* KF·2H₂O (Pmc2₁): r²SCAN+rVV10 and r²SCAN stiffness matrix element C44 12.9 GPa, stiffness matrix element C55 4.7 GPa, stiffness matrix element C66 9.5 GPa
* MnRu (P-6m2): r2SCAN highest magnetic moment on any atom 3.43 μB, spontaneous magnetization 0.00 T, abs(P(EF)) 0.00 %, energy advantage of parallel spin alignment over the best alternative arrangement -263 meV per magnetic atom
* PbSnTe₂ (R3m): r²SCAN shifted to the HSE06 gap + SOC theoretical absorption onset relative to the band gap 0.41 eV, E_onset (direct absorption, α = 10/μm) 1.01 eV, linear absorption coefficient (direct transitions, 589 nm) 66 per μm, limiting efficiency of a 0.5-micrometre-thick solar cell based on the direct absorption spectrum 1.2 %
* TiMo₂B₄ (Immm): LDA near-Fermi-level density of states (DOS, window half-width ≈ 0.2 eV) 0.358 states/eV per atom
* Y5Rh2Pt2 (Cmce): r2SCAN perceptual lightness L* 76, color coordinate a* 4, b* coordinate in CIELAB colour space -1, colour coordinate C* (CIELAB) 4
* Cd3ZnSe4 (P-43m), Cd vacancy: HSE06 (remark: further charges may be stable) E(+2/0) - E_VBM 0.41 eV, E_CBM - E(+2/0) 1.29 eV, E(0/-2) - E_VBM 0.82 eV, E_CBM - E(0/-2) 0.88 eV
* topaz-type Al₂GeO₄F₂, substitutional chromium impurity at the aluminum site: HSE06 E(+1/0) - E_VBM 1.16 eV, donor ionization energy (+1/0) 5.30 eV, acceptor ionization energy (0/-1) 6.07 eV, E_CBM - E(0/-1) 0.39 eV
* RbAgIrF6 (C2): r2SCAN minimum Ir–F interatomic distance 1.93 Å, minimum Ag–F interatomic distance 2.40 Å, minimum Rb–F interatomic distance 2.78 Å
* La₃Cu₃Ga₂ (Cmcm): r2SCAN zz component of the Ga electric-field-gradient tensor in its principal axis system 3.27 ×10²¹ V/m², EFG asymmetry (Ga) 0.31, modulus of the gallium nuclear quadrupole coupling e²Qq/h 13.5 MHz, highest nuclear quadrupole resonance frequency of gallium 6.85 MHz
* Fm-3m ZrO2(111) on Fm-3m CaSe(100): r²SCAN+rVV10 work of separation (WoS) 0.646 J m-2, closest atomic contact across the interface 2.38 Å, interfacial dipole 0.201 eV
* NiRu₂Cu₂Al₅ (Cm): optB86b-vdW (remark: doubtful: it includes the strain energy of another functional's geometry) ΔHf -0.34 eV atom⁻¹
* LuNbSe₄ (C2/c), +0.5% isotropic strain within the (001) plane: PET-OMat-S (machine-learned potential) strain-induced change in total energy 0.250 meV atom⁻¹, average in-plane normal stress (+ tensile, − compressive) 0.328 GPa
* wurtzite MgSe, -0.75% uniaxial deformation along [112̄0]: PBEsol CBM effective mass 0.19 m_0
* RbMoO3(IO3) (Pna21), Sr on Rb's site: r²SCAN with HSE06 band edges (remark: further charges may be stable) zero-phonon transition energy for hole capture by the q = 0 defect 2.79 eV, relaxation energy for hole capture in charge state 0 0.85 eV, mean phonon energy ħω for hole capture at q = 0 77 meV, Huang–Rhys factor S (lower bound, hole capture, q = 0) 11.0, classical activation barrier to radiationless hole capture at a centre of charge 0 1.10 eV, PL peak position for radiative hole capture by the 0 charge state 1.94 eV
* Ba₃Ga₃Si₂SbO₁₄ (P321): LAK median optical transition energy E_med 11.48 eV
* V₁₂IrSi₃ (Pmmm): r2SCAN (remark: metallic, and in good metals electrons carry most of the heat) ratio of bulk modulus to shear modulus 2.09, longitudinal speed of sound 7.09 km/s, shear sound velocity 3.83 km/s, mean sound velocity vm 4.28 km/s, Debye characteristic temperature 543 K, theoretical minimum κL 1.5 W/mK
* CoSb2-type RhP₂: r2SCAN near-Fermi-level density of states (DOS, window half-width ≈ 0.4 eV) 0.352 states/eV per atom
* Pb(111) on La2O3(0001) (A-type sesquioxide structure): r²SCAN+rVV10 interfacial separation 2.81 Å
* Mo₂Co (I4/mcm), -1.5% uniaxial deformation along [110]: PBEsol near-Fermi-level density of states (DOS, window half-width ≈ 0.2 eV) 1.065 states/eV per atom, strain-induced change in total energy 2.674 meV atom⁻¹, uniaxial stress (+ tensile, − compressive) -4.324 GPa
* orthorhombic SnSe (Pnma): r²SCAN+rVV10 ratio of bulk modulus to shear modulus 1.57, longitudinal speed of sound 3.06 km/s, shear sound velocity 1.80 km/s, mean sound velocity vm 1.99 km/s, Debye characteristic temperature 197 K, theoretical minimum κL 0.41 W/mK; vs experiment: longitudinal speed of sound 2717 m/s (α), transverse speed of sound 1250 m/s, or 1.25 km/s (ultrasonic pulse echo), Debye temperature 188 K (orthorhombic distorted rock salt, 300 K)
* Ta₃V₂N₅ (P6̄m2): r2SCAN ΔHf -1.29 eV atom⁻¹
* Ga₂AlSb₃ (I4̄m2), temperature: 300 K: r²SCAN+rVV10 cubic anharmonicity of the forces at classical thermal amplitudes as a percentage of the harmonic term 17, percent of heat-carrying phonon scattering due to four-phonon processes 23, tunnelling contribution as a percentage of thermal conductivity 0.00
* half-Heusler HfRhAs: MS2 theoretical E_gap 0.48 eV
* Ag2Ti4O9 (C2/m), interstitial Ti, in equilibrium with the phases into which the crystal would decompose: r²SCAN with HSE06 band edges (remark: further charges may be stable) defect formation energy at the valence band maximum (q = +1) 4.81 eV
* Y₂HfAs₃ (P3̄m1): r2SCAN zz component of the Y electric-field-gradient tensor in its principal axis system 0.34 ×10²¹ V/m², EFG asymmetry (Y) 0.00, zz component of the Hf electric-field-gradient tensor in its principal axis system -3.66 ×10²¹ V/m², EFG asymmetry (Hf) 0.00, modulus of the hafnium nuclear quadrupole coupling e²Qq/h 298 MHz, highest nuclear quadrupole resonance frequency of hafnium 63.9 MHz
* Ba3Zr2O7 (I4/mmm): r2SCAN dimensionless Fröhlich coupling strength for electrons 2.62, Eb (electron polaron) 174 meV, m*_pol (electron) 1.3 m_0, average LO phonon energy 64 meV
* ordered InSb₀.₇₅As₀.₂₅ (P4̄3m): r²SCAN+rVV10 mean Bader atomic volume of indium 26.5 Å3, mean Bader atomic volume of antimony 41.0 Å3, mean Bader atomic volume of arsenic 34.5 Å3
* Cu₂HfTe₃ (Cc): HSE06 theoretical minimum direct band gap 1.55 eV, mass per unit volume 6.53 g/cm³, energy above the convex hull of competing phases 210 meV atom⁻¹
* CdZn3S4 (R3m), at 6 GPa: DD-r²SCANH theoretical E_gap 3.45 eV; vs experiment: Cd0.25Zn0.75S (alloy, P63mc): band gap 3.2 eV (film, optical absorption)
* ScCoSn (Pnma): r2SCAN atomic volume 18.5 Å^3/atom
* CsVPS₅ (P1̄): r²SCAN+rVV10 spontaneous magnetization 0.057 T
* Ag4Sn (C2/m): PET-MAD-S 1.6 (machine-learned potential) (remark: doubtful) lowest q = 0 optical phonon frequency ν_opt (minus sign if imaginary) 72.96 1/cm